Calculated properties

orthorhombic Rh$_2$ZnGa in Pmma
functional: r2SCAN
volume: 13 Å³ per atom

cubic CsRbHfCl$_6$ in F$\bar{4}$3m
functional: PBEsol
shear modulus (Hill average): 6.28 GPa
Young's modulus (Hill average): 15.95 GPa
highest zone-centre vibration of the computed cell: 325.3 cm⁻¹
energy of mixing from Rb2HfCl6 and Cs2HfCl6 in the R-3 structure: 1.517 meV/atom
Poisson's ratio (Hill average): 0.271
longitudinal speed of sound in a polycrystal: 2.299 km/s

rhombohedral V$_3$MoO$_6$ in R3
functional: HSE06, on the structure from r²SCAN+U
electronic permittivity: 6.54

amorphous Al$_{25.4}$Si$_{16.9}$O$_{28.8}$N$_{28.8}$
functional: r²SCAN+rVV10
remark: a learned potential made the glass
harmonic heat capacity (100 K): 0.196 J/(g K)
harmonic heat capacity (150 K): 0.361 J/(g K)
harmonic heat capacity (200 K): 0.510 J/(g K)
harmonic heat capacity (250 K): 0.637 J/(g K)
harmonic heat capacity (300 K): 0.741 J/(g K)
harmonic heat capacity (400 K): 0.892 J/(g K)

L21 TiCo$_2$Al
functional: optB88-vdW
density of states within about 0.4 eV of the Fermi level: 0.587 states/eV per atom
spin polarisation near the Fermi level: 39.21 %
largest spin moment on one atom: 0.564 μB
experiment: ordered moment = 0.35 μB (for Co)

NaAgPuCl6 in P-31c
functional: r²SCAN+rVV10
calculated band gap: 0.8 eV

monoclinic Pb$_2$MgMnS$_2$Br$_4$ in P2$_1$/c
functional: r²SCAN+U+rVV10
density: 5.57 g/cm³

rhombohedral Ba$_3$SrMg$_2$Te$_2$O$_{12}$ in R3m
functional: r²SCAN shifted to the HSE06 gap
refractive index at long wavelengths: 1.89
electronic permittivity: 3.57
refractive index at 589 nm: 1.92
birefringence at long wavelengths: 0.000
birefringence at 589 nm: 0.000
Abbe number: 47